DFT results

compound  space group  system  experimental value  method  remark  result
Ti6RhSb2  P-62m  -  -  DFT (r2SCAN)  -  energy above hull 50 meV/atom; cohesive energy 4.83 eV/atom; states at Fermi level 0.73 per eV per atom; unenhanced Sommerfeld coefficient 15.48 mJ/(mol K²); density 6.54 g/cm³; formation energy with spin-orbit coupling -0.539 eV/atom
tetragonal InIr3Sn4Sr2  No. 115  -  -  DFT (r2SCAN)  -  energy above hull 95 meV/atom; cohesive energy 4.49 eV/atom; states at Fermi level 0.60 per eV per atom; unenhanced Sommerfeld coefficient 14.1 mJ/(mol K²); density 9.50 g/cm³; formation energy with spin-orbit coupling -0.434 eV/atom
monoclinic As4Hf2Ni2Pd2Ti  No. 6  -  -  DFT (r2SCAN)  -  vibrational entropy (50 K) 33 J/(mol K); vibrational entropy (100 K) 119 J/(mol K); vibrational entropy (200 K) 265 J/(mol K); vibrational entropy (298 K) 365 J/(mol K); vibrational entropy (600 K) 551 J/(mol K); vibrational entropy (1000 K) 690 J/(mol K)
hexagonal AlCTaTi  No. 187  -  -  DFT (r2SCAN)  -  energy above hull 0.0 meV/atom; cohesive energy 6.70 eV/atom; states at Fermi level 0.33 per eV per atom; unenhanced Sommerfeld coefficient 3.12 mJ/(mol K²); density 7.94 g/cm³; formation energy with spin-orbit coupling -0.734 eV/atom
tetragonal LaScSi  No. 139  -  -  DFT (r2SCAN)  -  energy above hull 0.0 meV/atom; cohesive energy 4.91 eV/atom; states at Fermi level 0.55 per eV per atom; unenhanced Sommerfeld coefficient 3.87 mJ/(mol K²); density 4.56 g/cm³
orthorhombic As2Mn3Ni  No. 26  -  -  DFT (r2SCAN)  -  energy above hull 21 meV/atom; cohesive energy 3.74 eV/atom; states at Fermi level 0.23 per eV per atom; unenhanced Sommerfeld coefficient 3.24 mJ/(mol K²); density 6.94 g/cm³
amorphous silicon boron aluminum oxynitride (B/(Si+B+Al) = 0.23, Al/(Si+B+Al) = 0.22, N/(N+O) = 0.5)  -  -  -  r²SCAN+rVV10  a learned potential made the glass  vibrational entropy at 300 K 1.37 k_B per atom; zero-point energy 111 meV/atom
cubic MgSrTl2  No. 225  -  -  DFT (PBEsol)  -  lowest optical phonon at the zone centre (negative if imaginary) 60.69 cm⁻¹; mean linear thermal expansion coefficient at 300 K 24.29 10⁻⁶/K; mean Grüneisen parameter at 300 K 1.763; heat capacity at constant pressure at 300 K 101.68 J/(mol K); entropy at 298.15 K 201.12 J/(mol K)
tetragonal Br2CrFIn  No. 123  -  -  r²SCAN+U+rVV10  -  energy above hull 26 meV/atom; states at Fermi level 0.08 per eV per atom; unenhanced Sommerfeld coefficient 1.00 mJ/(mol K²); density 4.92 g/cm³
tetragonal ordered FeS0.25Te0.75  No. 99  (001) biaxial strain, ε = +4.5%  -  PBEsol+DMFT  -  electronic heat capacity coefficient γ 15.248 mJ/(mol K²)
rhombohedral gallium monotelluride (GaTe)  No. 166  -  GaTe (C2/m): standard entropy 80.7 J/(mol K) (298 K, low-temperature calorimetry)  r²SCAN+rVV10  -  vibrational entropy (50 K) 14.6 J/(mol K); vibrational entropy (100 K) 34.4 J/(mol K); vibrational entropy (200 K) 63.0 J/(mol K); vibrational entropy (298 K) 81.6 J/(mol K); vibrational entropy (600 K) 115.6 J/(mol K); vibrational entropy (1000 K) 141.0 J/(mol K)
orthorhombic gadolinium molybdate (Gd2Mo3O12)  No. 32  -  -  DFT (r2SCAN)  -  isochoric heat capacity (50 K) 78 J/(mol K); isochoric heat capacity (100 K) 170 J/(mol K); isochoric heat capacity (200 K) 269 J/(mol K); isochoric heat capacity (298 K) 320 J/(mol K); isochoric heat capacity (600 K) 386 J/(mol K); isochoric heat capacity (1000 K) 408 J/(mol K)
monoclinic Ba3In4Mg7  No. 12  -  -  DFT (r2SCAN)  -  energy above hull 33 meV/atom; cohesive energy 2.29 eV/atom; states at Fermi level 0.53 per eV per atom; unenhanced Sommerfeld coefficient 17.4 mJ/(mol K²); density 4.16 g/cm³
rhombohedral ordered ScSe0.5S0.5  No. 160  -  -  PET-OMAD-S (machine-learned potential)  -  lowest optical phonon at the zone centre (negative if imaginary) 189.3 cm⁻¹; mean linear thermal expansion coefficient at 300 K 12.42 10⁻⁶/K; thermal expansion coefficient across the c axis at 300 K 12.28 10⁻⁶/K; thermal expansion coefficient along the c axis at 300 K 12.70 10⁻⁶/K; mean Grüneisen parameter at 300 K 1.737; heat capacity at constant pressure at 300 K 46.60 J/(mol K)
Cs3SrCr2Br9  P-3m1  -  -  r²SCAN+U+rVV10  -  energy above hull 42 meV/atom; states at Fermi level 0.08 per eV per atom; unenhanced Sommerfeld coefficient 2.7 mJ/(mol K²); density 4.39 g/cm³
tetragonal P2RhRuSr  No. 119  -  -  DFT (r2SCAN)  -  energy above hull 0.0 meV/atom; cohesive energy 5.15 eV/atom; states at Fermi level 0.30 per eV per atom; unenhanced Sommerfeld coefficient 3.60 mJ/(mol K²); density 6.33 g/cm³
orthorhombic B4Cr2Ta  No. 71  -  -  DFT (r2SCAN)  -  energy above hull 12 meV/atom; cohesive energy 6.22 eV/atom; states at Fermi level 0.42 per eV per atom; unenhanced Sommerfeld coefficient 6.93 mJ/(mol K²); density 8.70 g/cm³; formation energy with spin-orbit coupling -0.547 eV/atom
tetragonal CoPtW2  No. 139  (100) slab, 3.8-Å-thick slab  -  PBEsol+DMFT  -  electronic heat capacity coefficient γ 10.492 mJ/(mol K²)
monoclinic CCe2Ge2Tc2  No. 12  -  -  DFT (r2SCAN)  -  energy above hull 0.0 meV/atom; cohesive energy 5.75 eV/atom; states at Fermi level 0.75 per eV per atom; unenhanced Sommerfeld coefficient 12.46 mJ/(mol K²); density 7.89 g/cm³
tetragonal Ag3Ba2In4Pt  No. 115  -  -  DFT (r2SCAN)  -  energy above hull 56 meV/atom; cohesive energy 3.25 eV/atom; states at Fermi level 0.55 per eV per atom; unenhanced Sommerfeld coefficient 13.0 mJ/(mol K²); density 7.86 g/cm³; formation energy with spin-orbit coupling -0.445 eV/atom
BaMgTe2  Pnma  -  -  r²SCAN+rVV10, harmonic, at constant volume  -  harmonic heat capacity at 298 K by r2SCAN 96.8 J/(mol K)
monoclinic CoEr3Si3  No. 12  -  -  DFT (r2SCAN)  -  energy above hull 2 meV/atom; states at Fermi level 0.56 per eV per atom; unenhanced Sommerfeld coefficient 9.24 mJ/(mol K²); density 8.07 g/cm³; net moment without 4f moments 0.00 μB per formula unit
orthorhombic Pt3Ti3Zn2  No. 71  -  -  DFT (r2SCAN)  -  energy above hull 57 meV/atom; cohesive energy 5.04 eV/atom; states at Fermi level 0.41 per eV per atom; unenhanced Sommerfeld coefficient 7.68 mJ/(mol K²); density 11.97 g/cm³; formation energy with spin-orbit coupling -0.778 eV/atom
monoclinic AgAl6Ca2  No. 12  -  -  DFT (r2SCAN)  -  energy above hull 60 meV/atom; cohesive energy 3.42 eV/atom; states at Fermi level 0.33 per eV per atom; unenhanced Sommerfeld coefficient 7.11 mJ/(mol K²); density 3.19 g/cm³